First-principles data

[DFT (r2SCAN)] TiCu₄Sn (F4̄3m): volume = 14.0 Å³ per atom
[DFT (r2SCAN)] Sc₃Hf₃Hg₂PbB₈N (P3m1): volume = 13.1 Å³ per atom
[vdW-DF-cx] ScNbRh4 (F-43m): volume = 15.6 Å³ per atom
[DFT (r2SCAN)] MnP-type tungsten monophosphide (Pnma): volume = 14.5 Å³ per atom [experiment: volume = 14.39 Å³/atom (diffraction)]
[hybrid DFT (HSE06)] Ag2Ga2STe3 (C2), at 1.5 GPa: volume = 27.5 Å³ per atom
[DFT (r2SCAN)] Li6Zr6HCl18 (P1): volume = 21.2 Å³ per atom
[DFT (r2SCAN)] Ti5MoPt2 (I4/mmm): volume = 15.9 Å³ per atom
[r2SCAN-L] YPt₃Ge (P4mm): volume = 19.1 Å³ per atom
[rVV10] NbReSSe₃ (P3m1): volume = 21.1 Å³ per atom
[rigid-ion Morse (force field)] Zn₂SiO₄ (zinc orthosilicate) (I4̄2d): volume = 11.3 Å³ per atom [experiment: Zn2SiO4 (R-3): volume = 12.42 Å³/atom (diffraction)]
[PET-OMat-S (machine-learned potential)] BaSr₂Fe₃O₉ (P3̄m1): volume = 12.3 Å³ per atom
[GAM] TiVAl2 (P4/mmm): volume = 14.9 Å³ per atom
[r2SCAN+rVV10] NbAu₂ (P6/mmm): volume = 17.0 Å³ per atom [experiment: volume = 16.69 Å³/atom (diffraction)]
[HSE12s] Pd₂CuAl₃ (P4/mmm): volume = 13.9 Å³ per atom
[r2SCAN+rVV10] KMgRhCl₆ (P312): volume = 25.8 Å³ per atom
[DFT (PBEsol)] TaCo₄Ga₃ (I4/mmm): volume = 12.1 Å³ per atom
[DFT (r2SCAN)] LaRuGa₄ (Pmma): volume = 19.0 Å³ per atom
[r2SCAN+U] LaCeAl2O6 (P4/mmm): volume = 10.8 Å³ per atom
[DFT (r2SCAN)] Hf₂Ru₃In (P4/mmm): volume = 16.7 Å³ per atom
[DFT (r2SCAN)] Hf₂Pt₃ (I4/mmm): volume = 17.6 Å³ per atom
[SevenNet-l3i5 (machine-learned potential)] W₂TiTa₂C₅ (R3m): volume = 10.8 Å³ per atom
[DFT (r2SCAN)] NaSn₂P₃ (Cmc2₁): volume = 27.1 Å³ per atom
[HISS] Cr₂NiPtN (P4/mmm) (remark: doubtful): volume = 12.7 Å³ per atom
[DFT (r2SCAN)] tetragonal zircon bismuth orthovanadate, -2.4% biaxial strain in the (001) plane: volume = 13.9 Å³ per atom [experiment: unstrained BiVO4 (I41/amd): volume = 14.63 Å³/atom (diffraction)]
[DFT (r2SCAN)] Fe₁.₅Ta₀.₅B (I4/mcm), disordered solid solution: volume = 10.4 Å³ per atom
[DFT (r2SCAN)] SrTaO₃ (P4/mbm): volume = 13.1 Å³ per atom
[DFT (r2SCAN)] YPd₈Zn₂ (C2/m): volume = 15.5 Å³ per atom
[DFT (r2SCAN)] Ca₂AsS (R3̄m): volume = 24.8 Å³ per atom
[r2SCAN+U] ZrMoO₄ (I4₁/amd): volume = 10.5 Å³ per atom
[DFT (r2SCAN)] Y₆Ir₂Ga (Immm): volume = 25.6 Å³ per atom
[r2SCAN+rVV10] K₃Nb₂S₁₁ (C2/c): volume = 25.9 Å³ per atom [experiment: volume = 26.06 Å³/atom (diffraction)]
[SevenNet-l3i5 (machine-learned potential)] GaB₂P₂Sb (P3m1): volume = 16.4 Å³ per atom